Simulation summary

As2CuGa3Se2 (P-4m2), pressurized to 3 GPa
functional: HSE06 hybrid DFT
theoretical Eg^dir: 1.151 eV

CsRbSe4Y2 (P-6m2)
functional: DFT (PBEsol)
theoretical Eg^dir: 2.489 eV

scandium orthotantalate (ScTaO4) (C2/c)
functional: HSE06 hybrid DFT
theoretical Eg^dir: 5.514 eV

LiTe2V (P6_3/mmc), +2% biaxial strain parallel to (0001)
functional: DFT (PBEsol)
theoretical Eg^dir: 0.476 eV

AlGaN2 (Pmmn), -1% biaxial strain parallel to (100)
functional: evGW0@PBEsol
theoretical Eg^dir: 3.929 eV

cesium hexafluorobromate(V) (CsBrF6) (R-3m)
functional: HSE06 hybrid DFT
theoretical Eg^dir: 5.196 eV

CdMg2S3 (Cc)
functional: HSE06 hybrid DFT
theoretical Eg^dir: 3.589 eV

Hf2N3Na (P-3m1)
functional: r2SCAN meta-GGA
theoretical Eg^dir: 3.110 eV

In2Ga6Se7S (P3m1)
functional: r2SCAN+D3(BJ)
theoretical Eg^dir: 1.196 eV

Cd2PbSTe2 (P3m1)
functional: HISS
theoretical Eg^dir: 1.321 eV

Pb4SnS5 (I4/m), (100) surface, 13.9 Å film
functional: HSE06 hybrid DFT
theoretical Eg^dir: 0.701 eV

M'-yttrium orthotantalate (P2/c)
functional: CAM-B3LYP
theoretical Eg^dir: 9.313 eV
expt.: YTaO4 (C2/c): optical gap = 5.0 eV (single crystal, absorption edge from Tauc plots of polarized transmittance)